Calculated properties

Compound, Space group, Case, Method, Remark, Result, experimental value
CuRhSr6, "P-31c, no. 163", -, r2SCAN meta-GGA, -, "electrons per atom (filled shells, Rh 4d) 9.2; band centre from the Fermi level (filled shells, Rh 4d) -1.77 eV; electrons per atom (filled shells, Cu 3d) 9.9; band centre from the Fermi level (filled shells, Cu 3d) -2.95 eV", -
PuYO5, "C2/c, no. 15", -, r²SCAN+U, -, energy above hull 153 meV/atom; density 6.44 g/cm³, -
RuYGe, "I4/mmm, no. 139", -, r2SCAN meta-GGA, -, permittivity at 633 nm (ε1) 10; permittivity at 633 nm (ε2) 19, -
URuB4, Cmmm, -, r2SCAN meta-GGA, -, "electrons per atom (filled shells, B 2p) 2.3; band centre from the Fermi level (filled shells, B 2p) -4.82 eV", -
film of Pt3Hf on a-ZrO2, -, -, r2SCAN meta-GGA, a learned potential made the glass; this method failed a lab check: effective work function on HfO₂, effective work function 4.64 eV, -
Al2Mo5V, "P-4m2, no. 115", -, r2SCAN meta-GGA, -, states at the Fermi level 0.30 per eV per atom, -
Au2Al3Si5, I-42m, -, r2SCAN meta-GGA, -, volume 19.1 Å³/atom, -
Cu4YSr2O8, "Cmmm, no. 65", -, HSE06 hybrid DFT, -, theoretical band gap 0.00 eV, -
AlGaSrSe4, "P4/nbm, no. 125", -, r²SCAN+rVV10, -, formation energy -1.34 eV/atom, -
Sn2Pd4Sr3, "C2/m, no. 12", Sn-119 Mossbauer data, r2SCAN meta-GGA, -, isomer shift against CaSnO3 or SnO2 (Sn) 1.72 mm/s; quadrupole splitting (Sn) -0.79 mm/s; field gradient Vzz (Sn) 9.50 ×10²¹ V/m²; field gradient's asymmetry (Sn) 0.14, -
calcium difluoride, "P-62m, no. 189", -, r2SCAN meta-GGA, -, electron mass (in the ab plane) 0.96 m_e; electron mass (along c) 0.61 m_e, -
copper(II) tantalate, "P-1, no. 2", at 600 kelvin, r2SCAN meta-GGA, -, frequency below which heat is carried (50%) 64 cm-1; frequency below which heat is carried (90%) 292 cm-1, -
Ca2B2O5, P21/c, -, r2SCAN meta-GGA, -, volume 12.0 Å³/atom, volume 12.04 Å³/atom (diffraction)
Al2NiLa8, "C2/m, no. 12", -, r2SCAN meta-GGA, "metallic, and in good metals electrons carry most of the heat", bulk over shear modulus 2.37; longitudinal sound speed 3.25 km/s; transverse sound speed 1.69 km/s; mean sound speed 1.89 km/s; Debye temperature 181 K; minimum lattice thermal conductivity 0.38 W/(m K), -
BaAu2Al3, C2/m, -, r2SCAN meta-GGA, -, volume 22.4 Å³/atom, -
Bi4Mg5Ca, "P-3m1, no. 164", hole-type charge carriers, r²SCAN + spin-orbit coupling, "The undoped crystal's own electrons and holes change the coefficient by 10 μV/K or more up to 10¹⁹ per cm³ at 300 K, up to 10²⁰ at 600 K and up to 10²⁰ at 900 K, and the second set's often at heavier doping and lower temperature too. Those values, of which some even have their sign reversed, hang on the gap, and on giving electrons and holes the same relaxation time. r2SCAN usually makes a gap too narrow. HSE06 gives these bands no gap", highest power factor over relaxation time (300 K) 2.7 ×10¹⁰ W/(m K² s), -